Simulation summary

| compound | symmetry | method | result | lab value |
|---|---|---|---|---|
| TlLaTeSe | R3m | HSE06 hybrid DFT | calculated lowest direct bandgap 2.54 eV; calculated fundamental gap including spin–orbit effects 1.63 eV; calculated direct gap Eg,dir with spin-orbit coupling included 2.24 eV | - |
| beta-magnesium molybdate | - | HSE06 hybrid DFT | calculated lowest direct bandgap 5.23 eV; calculated fundamental gap including spin–orbit effects 5.20 eV | optical gap = 4.97 eV (the energy at which the edge's Urbach tails converge, from 100 to 500 K, by optical absorption, on a single crystal), band gap = 4.97 eV (single crystal, optical absorption edge) |
| UPbK2Se4 | P2/m | HSE06 hybrid DFT | calculated lowest direct bandgap 2.17 eV | - |
| rhombohedral YOF | R-3m | GW (G0W0@r2SCAN) | calculated lowest direct bandgap 7.62 eV; Z_VBM 0.79; quasiparticle weight at the conduction band minimum 0.84; calculated fundamental gap including spin–orbit effects 7.62 eV; calculated direct gap Eg,dir with spin-orbit coupling included 7.62 eV | band gap = 7.2 eV (powder) |
| PuAcNa2Se4 | P2/m | r2SCAN+rVV10 | calculated lowest direct bandgap 0.87 eV; calculated fundamental gap including spin–orbit effects 0.70 eV | - |
| TiRb2Cl4F2 | C2/m | HSE06 hybrid DFT | calculated lowest direct bandgap 3.54 eV; calculated fundamental gap including spin–orbit effects 3.50 eV | - |
| CoNi2Na2O6 | C2/m | HSE06 hybrid DFT | calculated lowest direct bandgap 2.38 eV | - |
| BeP2O6 (beryllium metaphosphate) | C2221 | r2SCAN meta-GGA | calculated lowest direct bandgap 6.92 eV | - |
| ScCuBaS3 | Cmcm | HSE06 hybrid DFT | calculated lowest direct bandgap 2.00 eV; calculated fundamental gap including spin–orbit effects 1.76 eV | optical gap = 2.06 eV (at an unstated temperature, by diffuse reflectance, on a powder), band gap = 2.06 eV (powder, diffuse reflection spectroscopy) |
| CrAcO4Br | C2/m | HSE06 hybrid DFT | calculated lowest direct bandgap 2.18 eV; calculated fundamental gap including spin–orbit effects 2.04 eV; calculated direct gap Eg,dir with spin-orbit coupling included 2.14 eV | - |
| V3LaO9 | C2221 | HSE06 hybrid DFT | calculated lowest direct bandgap 4.27 eV; calculated fundamental gap including spin–orbit effects 4.13 eV | - |
| GeIrO4 | I41md | r2SCAN meta-GGA | calculated lowest direct bandgap 0.39 eV | - |
| ReSnF6 | Fm-3m | HSE06 hybrid DFT | calculated lowest direct bandgap 4.17 eV | - |
| AlTe (aluminum monotelluride) | R-3m | HSE06 hybrid DFT | calculated lowest direct bandgap 2.25 eV; calculated fundamental gap including spin–orbit effects 1.51 eV | - |
| FeSn2V3P6O24 | P1 | r2SCAN+U | calculated lowest direct bandgap 0.83 eV; calculated fundamental gap including spin–orbit effects 0.80 eV | - |
| AuAgCs4Sb2 | C2/m | r2SCAN+rVV10 | calculated lowest direct bandgap 1.44 eV; calculated fundamental gap including spin–orbit effects 1.25 eV | - |